Calculated properties

r²SCAN gives VPt9Zn2 (P4/mmm, tetragonal) a nearest neighbours (Pt–Pt) of 2.72 Å, a nearest neighbours (Pt–Zn) of 2.72 Å and a nearest neighbours (V–Pt) of 2.72 Å.

r2SCAN+U+rVV10 predicts that Cs2CuMnI6 (I4/mmm) has an other spins edge below the valence band top of 0.03 eV and an other spins edge above the conduction band bottom of 1.71 eV.

r2SCAN+rVV10 with HSE06 band edges predicts that I-4 ZnGa2Se4(100) covered by P6_3/mmc Ta2AlC(0001), fit 2 (remark: this method failed a lab check: a barrier's change between two metals on one substrate) has an electron barrier of 1.29 eV and a hole barrier of 1.14 eV.

r2SCAN+rVV10 predicts that hafnium lanthanum oxynitride glass (Hf0.61La0.39O0.921N0.589) (remark: a learned potential made the glass) has a mean Born charge (Hf) of 4.47 e, a mean Born charge (La) of 4.25 e, a mean Born charge (N) of -3.22 e and a mean Born charge (O) of -2.71 e.

r²SCAN gives Ir2ZnB (Cmcm, orthorhombic) a nearest neighbours (Ir–B) of 2.18 Å and a nearest neighbours (Zn–B) of 2.56 Å.

r2SCAN+U predicts that manganese orthoarsenate (Mn3(AsO4)2) (P2_1/c, monoclinic) has a volume of 13.2 Å³ per atom. Experimentally, it has a volume of 13.09 Å³/atom (296 K, diffraction).

r²SCAN predicts that Co3Al4 (R-3m, rhombohedral) has a bulk modulus of 145 GPa.

r²SCAN gives CsSrCO3F (P-6m2, hexagonal) (-0.75% (11-20) biaxial strain) a lowest optical phonon at the zone centre (negative if imaginary) of 91.20 cm⁻¹, a mean electronic relative permittivity of 2.457 and a long-wavelength refractive index (mean over directions) of 1.567.

HSE predicts that the (100) W2B3 surface (Imm2, orthorhombic) (t_film = 7.6 Å) (remark: doubtful: it includes the strain energy of another functional's geometry) has a surface energy of 3.73 J/m².

r²SCAN gives Mg5Pd10Si16 (F-43m) a rms displacement along one axis at 298 K (Mg) of 0.107 Å, a rms displacement along one axis at 298 K (Pd) of 0.074 Å and a rms displacement along one axis at 298 K (Si) of 0.077 Å.

HSE gives KIrSe2 (R-3m) a volume of 22.9 Å³ per atom.

r2SCAN+rVV10 gives Si0.79Mg0.13Al0.08Ox glass (remark: a learned potential made the glass; this method failed its lab check; its conductivities tend to be low) a Allen-Feldman thermal conductivity (600 K) of 1.20 W/(m K).

optB88-vdW predicts that ordered GaTe0.5Se0.5 (P4mm, tetragonal) has a formation energy of -0.34 eV per atom.

r2SCAN+rVV10 predicts that Y0.64Hf0.36O1.68 glass (remark: a learned potential made the glass) has a harmonic heat capacity (100 K) of 0.154 J/(g K), a harmonic heat capacity (150 K) of 0.231 J/(g K), a harmonic heat capacity (200 K) of 0.288 J/(g K), a harmonic heat capacity (250 K) of 0.328 J/(g K), a harmonic heat capacity (300 K) of 0.357 J/(g K) and a harmonic heat capacity (400 K) of 0.392 J/(g K).

HSE predicts that substitutional Pb on the As site in BaScAs (P4/nmm, tetragonal) (1 in every 8 substituted) has a density of states within about 0.4 eV of the Fermi level of 0.613 states/eV per atom.

HSE06 with spin–orbit coupling predicts that p-type transport in Li2IrIn (F-43m, cubic) has a Seebeck coefficient at 900 K (doping 1e+18 per cm³) of -12 μV/K, a Seebeck coefficient at 900 K (doping 1e+19 per cm³) of -12 μV/K, a Seebeck coefficient at 900 K (doping 1e+20 per cm³) of -12 μV/K and a Seebeck coefficient at 900 K (doping 1e+21 per cm³) of -13 μV/K.

HSE predicts that the (001) alpha-Ca3Al2N4 surface (outermost layer N, subsurface Ca, from the bulk band edges) has a surface ionization energy of 3.87 eV.

HISS gives the (010) CuPdBiSe3 surface (P2_12_12_1, orthorhombic) (t_film = 11.9 Å) a surface electron affinity of 4.88 eV.

r2SCAN+rVV10 gives Cs8SI3Cl3 (R-3m, rhombohedral) a quadrupole coupling size (I) of 67.7 MHz, a highest NQR line (I) of 20.3 MHz, a field gradient Vzz (Cl) of -0.34 ×10²¹ V/m², a field gradient's asymmetry (Cl) of 1, a quadrupole coupling size (Cl) of 0.679 MHz and a highest NQR line (Cl) of 0.392 MHz.

the study of adsorption in HSE06+D4 (starting from r2SCAN's structures) predicts that the (010) surface of Nb13W3 (Amm2) has an adsorption energy of O by HSE06+D4 of -2.64 eV.

HSE gives Li2LaSbO4 (Imma) an electron effective mass of 0.28 electron masses.

r2SCAN+DMFT at 600 K with a fixed double counting predicts that Co4BeSi8 (Pm-3m, cubic) (double counting: fixed, bands: r2scan, kelvin: 600) has a magnetic ions' share of the states at the poorer edge of the gap by DMFT, taken as 0 if there is no gap or a wide band sets it of 0.00 %.

r2SCAN+rVV10 predicts that KYTe2 (R-3m, rhombohedral) has a vibrational free energy (50 K) of 19 meV/atom, a vibrational free energy (100 K) of 12 meV/atom, a vibrational free energy (200 K) of -15 meV/atom, a vibrational free energy (298 K) of -55 meV/atom, a vibrational free energy (600 K) of -220 meV/atom and a vibrational free energy (1000 K) of -499 meV/atom.

r²SCAN gives SmPdSn (Pnma, orthorhombic) a bulk modulus of 95 GPa.

PBEsol+DMFT gives LaCoPb2Si (Fmm2, orthorhombic) a largest lasting moment of a d shell in the paramagnet of 0.115 μB, a largest instantaneous moment of a d shell of 1.367 μB and a mass enhancement of the quasiparticles of 1.181.

HSE gives a Li self-interstitial in hexagonal trilithium phosphide a transition level above valence band (+1/0) of 1.27 eV and a transition level below conduction band (+1/0) of 0.04 eV.

HSE gives phenakite-type LiZnAsO4 a computed least direct gap of 5.17 eV and a computed band gap with spin-orbit coupling of 5.17 eV.

r2SCAN and PBEsol+U predicts that wurtzite-stannite Cu2MnGeS4 has a highest polar longitudinal frequency of 391 cm-1.

PBEsol+DMFT gives the (010) surface of TaFeGe (Pnma) (5.7 Å film) a largest lasting moment of a d shell in the paramagnet of 0.465 μB, a largest instantaneous moment of a d shell of 1.868 μB and a mass enhancement of the quasiparticles of 1.367.

r²SCAN predicts that Ag2BeSnS4 (I-4) (at 300 K) has a frequency below which heat is carried in 100 nm grains (50%) of 37 cm-1 and a frequency below which heat is carried in 100 nm grains (90%) of 108 cm-1.

r²SCAN gives YLuNbAsO8 (I-4m2) a formation energy of -2.95 eV per atom.

r²SCAN gives La2PdAuGe2 (P-6m2, hexagonal) an interband ε2 (0.5 eV) of 24, an interband ε2 (0.75 eV) of 47, an interband ε2 (1 eV) of 40, an interband ε2 (1.25 eV) of 36, an interband ε2 (1.5 eV) of 21 and an interband ε2 (2 eV) of 7.8.